Calculated properties

We ran r²SCAN+U on ErBiV$_{2}$W$_{2}$O$_{12}$ (#4) (remark: 4f moments left out) and found that its magnetic moment per atom is 0.2 μ_B/atom.

When Au$_{2}$InBS$_{4}$ (#82) is calculated with PET-OMat-S (machine-learned potential), the formation energy per atom is -0.2 eV atom⁻¹.

We ran r2SCAN on La$_{3}$GaSi$_{3}$ (#44) and found that its La 5d PDOS at E$_{F}$ (states/eV/La atom) is 0.62, its La 4f PDOS at E$_{F}$ (states/eV/La atom) is 0.087, its Ga 4s PDOS at E$_{F}$ (states/eV/Ga atom) is 0.024, its Ga 4p PDOS at E$_{F}$ (states/eV/Ga atom) is 0.17 and its Si 3p PDOS at E$_{F}$ (states/eV/Si atom) is 0.18.

When Cu3In2Sb4 (C2/m) is calculated with r²SCAN+rVV10, the cell volume per atom is 23 Å³ per atom.

When the Sc$_{9}$Bi$_{5}$O$_{5}$(001) surface (#85) is calculated with r2SCAN, the non-dissociative H$_{2}$ adsorption energy with the r2SCAN functional is -0.16 eV.

When a Mg$_{Al}$ center in ordered Ga$_{0.25}$Al$_{0.75}$N (#8) (crystallographic site 2a located at 0.75, 0, 0.08) is calculated with r²SCAN with HSE06 band edges (remark: further charges may be stable), the ε(0/1-) − E$_{v}$ is 0.86 eV and the E$_{c}$ − ε(0/1-) is 4.03 eV.

We ran r²SCAN+rVV10 on CsCeAuSe$_{3}$ (#63) and found that its energy above the hull (EAH) is 0.0 meV per atom, its E$_{coh}$ per atom is 4.26 eV atom⁻¹, its crystallographic density D$_{x}$ is 6.55 g/cm³ and its E$_{form}$ (SOC) is -1.421 eV atom⁻¹.

We ran r²SCAN+rVV10 on Cmcm YGe$_{3}$(010) grown on Fm$\bar{3}$m LiF(100) (remark: this method failed a lab check: work of separation) and found that its W$_{sep}$ is 0.503 J/m2.

We ran r2SCAN on lanthanum aluminum germanide (#109) (partner: MgO(001), face: (0 0 1)) and found that its r²SCAN work of adhesion W$_{ad}$ with MgO(001) is 0.88 J/m2.

We ran r2SCAN on ordered HfGa$_{0.5}$Al$_{1.5}$ (#166) and found that its N(E$_{F}$) with SOC is 0.24 per eV per atom.

We ran r2SCAN on KHTeOF$_{4}$ (#4) and found that its ω$_{max}$ is 3490 cm⁻¹, its highest LO phonon frequency at Γ is 3489 cm⁻¹, its average phonon wavenumber is 429 cm⁻¹, its T$_{D}$ derived from the average phonon frequency is 823 K, its largest gap in the vibrational density of states (VDOS) is 2300 cm⁻¹ and its zero-point energy (ZPE) is 79.8 meV per atom.

When a V$_{Si}$ center in ordered CaGe$_{0.5}$Si$_{0.5}$N$_{2}$ (#82) (atomic chemical potentials pinned by the products of host decomposition) is calculated with r²SCAN with HSE06 band edges, the E$_{form}$ at the VBM (q = +4) is 0.58 eV, the E$_{form}$ at the VBM (q = +3) is 1.32 eV, the E$_{form}$ at the VBM (q = +2) is 2.28 eV, the E$_{form}$ at the VBM (q = +1) is 4.23 eV, the E$_{form}$ at the VBM (q = -1) is 8.54 eV and the E$_{form}$ at the VBM (q = -2) is 11.46 eV.

We ran r²SCAN+U+rVV10 on iron(III) antimonate (#65) and found that its magnetic moment per atom is 0.0 μ_B/atom.

We ran SevenNet-0 (machine-learned potential) on CuGeF6 (P-1) (-0.5% biaxial strain in the (001) plane) and found that its lowest zone-center optical phonon frequency (negative if imaginary) is 81.04 cm⁻¹.

We ran PBEsol+DMFT at 600 K with a fixed double counting on V$_{3}$Sn (#223) (double counting: fixed, bands: pbesol, kelvin: 600) and found that its magnetic-ion character at the poorer band edge in DMFT, set to 0 if gapless or if a wide band determines the gap is 0.00 %.

When NaCd2Cl5 (Cmcm) is calculated with HSE06, the theoretical E$_{g}$ is 4.1 eV.

When Mn6Ga2CN (Fm-3m) is calculated with r2SCAN, the perceptual lightness L* is 77, the color coordinate a* is -3, the b* (CIELAB color) is 3 and the CIELAB chroma C* is 4.

When HgZn$_{4}$BeTe$_{6}$ (#113) is calculated with G0W0 with spin-orbit coupling, the theoretical E$_{g}$ is 2.0 eV.

We ran r²SCAN shifted to the HSE06 gap on Ba$_{4}$Ir$_{3}$TaO$_{12}$ (#166) and found that its n$_{o}$(589 nm) is 2.29 and its index of refraction for c-polarized light (589 nm) is 4.55.

When HfNb$_{2}$Mn (#71) is calculated with r2SCAN, the modulus of elasticity in shear is 63.2 GPa, the modulus of elasticity is 169 GPa, the Poisson ratio is 0.34, the crystallographic density D$_{x}$ is 10.3 g/cm³, the modulus of hydrostatic compression is 171 GPa and the universal anisotropy is 0.64.

We ran r2SCAN on SrCa$_{2}$Pd$_{3}$Pt$_{6}$ (#166) and found that its perceptual lightness L* is 84, its color coordinate a* is -2, its b* (CIELAB color) is 7 and its CIELAB chroma C* is 7.

We ran r²SCAN+SOC on CsPbBiI$_{6}$ (#149) and found that its valence-band spin-splitting energy is 100 meV, its energy separation of the spin-split conduction bands is 53 meV and its spin-splitting strength α in the conduction band is 0.42 eV Å.

We ran r²SCAN+DMFT at 600 K on CaCu$_{3}$Ni$_{4}$O$_{12}$ (#204) and found that its magnetic-ion character at the poorer band edge in DMFT, set to 0 if gapless or if a wide band determines the gap is 0.00 %.

As measured, YbCl2 (Pbca) has a volume of 25.61 Å³/atom (diffraction). We ran revPBE+D3 on ytterbium dichloride (#61) and found that its cell volume per atom is 24 Å³ per atom.